First-principles data

CaMg₃Si₄O₁₂ in C2, no. 5, electrons by r2SCAN with spin–orbit coupling → highest power factor over relaxation time (300 K) 2.8 ×10¹⁰ W/(m K² s), highest power factor over relaxation time (600 K) 7.8 ×10¹⁰ W/(m K² s), highest power factor over relaxation time (900 K) 14 ×10¹⁰ W/(m K² s)
Na₅LiBr₆ in C2/m, no. 12 by r2SCAN+rVV10 → hole mass (at 14° from [101]) 2.1 m_e, hole mass (at 14° from [10−1]) 2.3 m_e, hole mass (along b) 2.5 m_e
TaMoRu₃Rh₃ in P6̄m2, no. 187 by r2SCAN → density 12.99 g/cm³, mean distance to the nearest neighbour 2.694 Å, lattice constant a 5.478 Å, lattice constant c 4.373 Å, mean distance from the Rh site to its 12 nearest neighbours 2.718 Å
C₁₄H₁₂BrNO in P2₁, no. 4 by r2SCAN+rVV10 → electrons per atom (filled shells, C 2p) 2.8, band centre from the valence band top (filled shells, C 2p) -5.17 eV, electrons per atom (filled shells, H 1s) 0.6, band centre from the valence band top (filled shells, H 1s) -5.85 eV, electrons per atom (filled shells, O 2p) 4.1, band centre from the valence band top (filled shells, O 2p) -4.99 eV
NaAgSnCl₆ in P3̄1c, no. 163 by r2SCAN+rVV10 → energy above hull 15 meV/atom, cohesive energy 3.05 eV/atom, density 3.49 g/cm³, formation energy with spin-orbit coupling -1.305 eV/atom
Rb₂TeO₃ in P2₁/c, no. 14 by HSE06 → calculated least direct gap 5.08 eV
In₃Si₂₃ in Pm3̄n, no. 223 by r2SCAN → density 3.11 g/cm³, energy above competing phases 126 meV/atom, cohesive energy 4.28 eV/atom, states at Fermi level 0.21 per eV per atom
Sr2Pd6AlP in R-3m by r2SCAN → colour CIELAB (L*) 75, colour CIELAB (a*) 2, colour CIELAB (b*) 0.00, colour CIELAB (C*) 2
Pm-3m SrTiO3(100) on R-3m Al4C3(0001) by r2SCAN+rVV10 with HSE06 band edges → valence offset (film less substrate) -2.39 eV, conduction offset (film less substrate) -1.20 eV
Ta₄Ir in I4/m, no. 87 by r2SCAN → plasma frequency 4.88 eV, rms Fermi velocity 5.30 ×10⁵ m/s, resistivity times mean free path 12.3 ×10⁻¹⁶ Ω m², lowest plasma frequency 4.80 eV, highest plasma frequency 5.04 eV, resistivity times mean free path along best axis 11.7 ×10⁻¹⁶ Ω m²
film of Fm3̄m Pt (111) on P3₂21 SiO₂ (011̄1) by r2SCAN+rVV10 (remark: this method failed a lab check: work of separation) → work of separation 1.13 J/m²
1T-PtS2 in P-3m1, Cl on S's site by r2SCAN+rVV10 with HSE06 band edges → transition level above valence band (+1/0) 0.77 eV, transition level below conduction band (+1/0) 0.45 eV
C9H15NO7S in P1 by r2SCAN+rVV10 → electron mass (at 16° from [1−10]) 0.88 m_e, electron mass (at 13° from [11−1]) 0.99 m_e, electron mass (at 17° from [101]) 2.4 m_e
SrSi₆N₈ in Imm2, no. 44, C substitutional on N (C_N), 4d site at (0, 0.32, 0.14) by r2SCAN with HSE06 band edges → zero phonon line (electron capture at charge 0) 2.82 eV, relaxation energy (electron capture at charge 0) 0.78 eV, mean phonon energy (electron capture at charge 0) 81 meV, lower bound on the Huang Rhys factor (electron capture at charge 0) 9.6, classical barrier to nonradiative capture (electron capture at charge 0) 1.34 eV, emission peak if radiative (electron capture at charge 0) 2.04 eV
Y₂IrPd₃In₂ in P3m1, no. 156 by r2SCAN → states at Fermi level with spin-orbit coupling 0.53 per eV per atom
Mg₂Cd₂SSe₃ in P3m1, no. 156 by HSE06 → volume 26.8 Å³/atom
BeB12C2 in R-3m, no spin by r2SCAN → volume 7.4 Å³/atom
Ta₂Se in P4/ncc, no. 130 by r2SCAN+D4 → barrier to sliding 0.54 meV/Å², barrier to sliding, at the harder gap if there are two 0.54 meV/Å²
wurtzite ZnO in P63mc, Ga on Zn's site next to a vacancy of Zn by r2SCAN → binding energy (positive if they attract) (Ga_Zn(+1) + v_Zn(0) → Ga_Zn–v_Zn(+1)) 0.37 eV, binding energy (positive if they attract) (Ga_Zn(+1) + v_Zn(-1) → Ga_Zn–v_Zn(0)) 0.71 eV, binding energy (positive if they attract) (Ga_Zn(+1) + v_Zn(-2) → Ga_Zn–v_Zn(-1)) 1.01 eV
Ba₅VN₅ in C2/m, no. 12 by r2SCAN+rVV10 → electrons per atom (filled shells, Ba 5p) 5.9, band centre from the Fermi level (filled shells, Ba 5p) -12.37 eV, electrons per atom (filled shells, V 3d) 3.4, band centre from the Fermi level (filled shells, V 3d) -2.37 eV, electrons per atom (filled shells, N 2p) 4.5, band centre from the Fermi level (filled shells, N 2p) -1.43 eV
BaZnTeO5 in C2/c by r2SCAN → quadrupole coupling size (Zn) 6.06 MHz, highest NQR line (Zn) 1.67 MHz, field gradient Vzz (Te) 15.8 ×10²¹ V/m², field gradient's asymmetry (Te) 0.18
film of R3̄m Bi (011̄2) on P6₃mc AlN (101̄0) by r2SCAN+rVV10 (remark: this method failed a lab check: work of separation) → work of separation 0.85 J/m²
KBeGaCl₄ in P2₁/m, no. 11 by r2SCAN+rVV10 shifted to the HSE06 gap → onset of direct absorption at 1 per μm 5.48 eV, calculated onset above band gap 0.32 eV, onset of direct absorption at 10 per μm 5.52 eV, direct absorption at 589 nm 0.00 per μm, efficiency of an ideal solar cell 0.5 μm thick by direct absorption 0.0 %
Zn2TeSe in P-4m2 by r2SCAN → Frohlich mass (hole) 0.45 m_e, Frohlich mass (electron) 0.13 m_e
Ba₄Ag₂Mn₂O₂(AsO₃)(AsO₄)₃ in P1, no. 1 by HSE06 → calculated least direct gap 2.77 eV
titanite-type CaAlSiO₄F, Ce substitutional on Ca (Ce_Ca), in the growth limit that most favours this defect by r2SCAN with HSE06 band edges → formation energy with Fermi level in mid gap -0.15 eV
Ti3Zn4Ga2 in C2/m by r2SCAN → elastic constant (C11) 241 GPa, elastic constant (C12) 71.5 GPa, elastic constant (C13) 52.1 GPa, elastic constant (C22) 249 GPa, elastic constant (C23) 69.3 GPa, elastic constant (C33) 233 GPa
Rb₂Pu₂HfS₆ in C2/m, no. 12 by r2SCAN+rVV10 → calculated least direct gap 0.89 eV, calculated band gap with spin-orbit coupling 0.78 eV
PtNiO2 in R-3m, (11-20) surface, 8.5 Å film by r2SCAN (remark: not the ground state) → surface energy 1.43 J/m2
amorphous Cu₅₈.₆Zr₄₁.₄ by r2SCAN (remark: a learned potential made the glass) → Kubo-Greenwood resistivity at 300 K 171 μΩ cm
omega-phase Ti (0001), terminated by 2 Ti, with Ti beneath by r2SCAN → work function 3.61 eV; vs lab value: Ti (P63/mmc): work function = 4.45 eV ((0001) face)
Cu₆GaSn in P6̄m2, no. 187 by r2SCAN → interband ε2 (3 eV) 13, interband ε2 (5 eV) 7.0